| crystal | symmetry | method | spin magnetisation [T] | expt. |
|---|---|---|---|---|
| ScMgCo4 | F-43m, #216 | r2SCAN + spin-orbit coupling | 0.81 | - |
| ordered Fe5Ga0.5Al2.5 | I422, #97 | r2SCAN + spin-orbit coupling | 1.38 | - |
| CrNiAs | Pnma, #62 | r2SCAN + spin-orbit coupling | 0.89 | CrNiAs (P-62m): saturation moment per atom 0.3713 μB (powder, 4.2 K, SQUID magnetometry) |
| CoTi2Te4 | C2/m | r2SCAN + spin-orbit coupling | 0.21 | - |
| Nb2CrMn3 | R-3m, #166 | r2SCAN + spin-orbit coupling | 0.64 | - |
| Zr2CrPd | P4/mmm, #123 | r2SCAN + spin-orbit coupling | 0.21 | - |
| Ni4In | I4/m, #87 | r2SCAN + spin-orbit coupling | 0.29 | - |
| FePd6Al | Cmmm, #65 | r2SCAN + spin-orbit coupling | 0.43 | - |
| Ni8IrS8 | Fm-3m | r2SCAN + spin-orbit coupling | 0.17 | - |
| Cr(PO4)F | P-1 | r2SCAN + spin-orbit coupling | 0.29 | - |
| FeRhF6 | P-31c, #163 | r2SCAN + spin-orbit coupling | 0.61 | - |
| Co13Pt3 | P-6m2 | r2SCAN + spin-orbit coupling | 1.60 | - |